Within r²SCAN, Fe₂BiO (I4₁/amd) is found to have an atomic volume of 17.7 Å³ per atom.
Zn₃Cd₂In₂S₈ (F222) ((001) biaxial strain, ε = -3.6%) was studied in LDA, where its atomic volume equals 21.3 Å³ per atom.
uranyl oxide (UO₃) (P-3m1) was studied in r²SCAN+rVV10, where its atomic volume equals 13.7 Å³ per atom. In the lab, UO3 (Pm-3m) shows a volume of 17.82 Å³/atom (diffraction).
Within PBEsol, Cd₅HgS₃Te₃ (Cm) ((001) biaxial strain, ε = +1.6%) is found to have an atomic volume of 29.7 Å³ per atom.
Within SCAN, Na₃MoN₃ (Pc) is found to have an atomic volume of 15.4 Å³ per atom.
Within r²SCAN, Sr4GaTaO8 (Cmmm) is found to have an atomic volume of 13.9 Å³ per atom.
Rb₂GdScO₄ (P2/c) was studied in r²SCAN+rVV10, where its atomic volume equals 15.9 Å³ per atom.
BAl₄Sb₃As₂ (R3m) was studied in PBEsol, where its atomic volume equals 24.8 Å³ per atom.
Ca₂AlF₇ (Pnma) was studied in r²SCAN, where its atomic volume equals 12.8 Å³ per atom. Experimentally, Ca2AlF7 (Pnma) has a volume of 12.84 Å³/atom (diffraction).
Hf₃SnO₈ (Immm) was studied in r²SCAN, where its atomic volume equals 12.5 Å³ per atom.
Within r²SCAN, CaY (P3m1) is found to have an atomic volume of 37.8 Å³ per atom.
Hf₃Zr₆N (Cmc2₁) was studied in r²SCAN, where its atomic volume equals 21.2 Å³ per atom.
Within SevenNet-l3i5 (machine-learned potential), AgAu₆In₂ (C2/m) is found to have an atomic volume of 19.0 Å³ per atom.
Within r²SCAN, Ti₈Pt₃Ag (P4/mmm) is found to have an atomic volume of 16.2 Å³ per atom.
Within r²SCAN+U, SrZnNpO₅ (C2/c) is found to have an atomic volume of 15.3 Å³ per atom.
SiSSe (C2/m) (-4.5% biaxial strain in the (001) plane) was studied in HSE06+D3, where its atomic volume equals 25.9 Å³ per atom.
Y₂Ni₄ZnGa₃ (P-4m2) was studied in r²SCAN, where its atomic volume equals 15.9 Å³ per atom.
Ti2CuAl5 (Cmmm) was studied in rev-vdW-DF2, where its atomic volume equals 15.1 Å³ per atom.
Within PBEsol, ordered In₀.₅Ga₀.₅P (P3m1) (pressure: 1.5 GPa) is found to have an atomic volume of 22.2 Å³ per atom.
Sc2Zr2BiSb (I4mm) was studied in r²SCAN, where its atomic volume equals 23.7 Å³ per atom.
open-framework silicon (Si24) (uniaxial [001] strain of +0.8%) was studied in PET-OMat-S (machine-learned potential), where its atomic volume equals 22.1 Å³ per atom. Measurements on unstrained Si (Fd-3m) find a volume of 20.02 Å³/atom (diffraction).
Within HSE06, RbCl2 (I4/mmm) (-1.5% biaxial strain in the (110) plane) is found to have an atomic volume of 37.6 Å³ per atom.
Within r²SCAN, Sr₃MgIn₂ (Cmmm) is found to have an atomic volume of 34.3 Å³ per atom.
AgTaSb₂Te₆ (P1) was studied in r²SCAN+rVV10, where its atomic volume equals 29.8 Å³ per atom.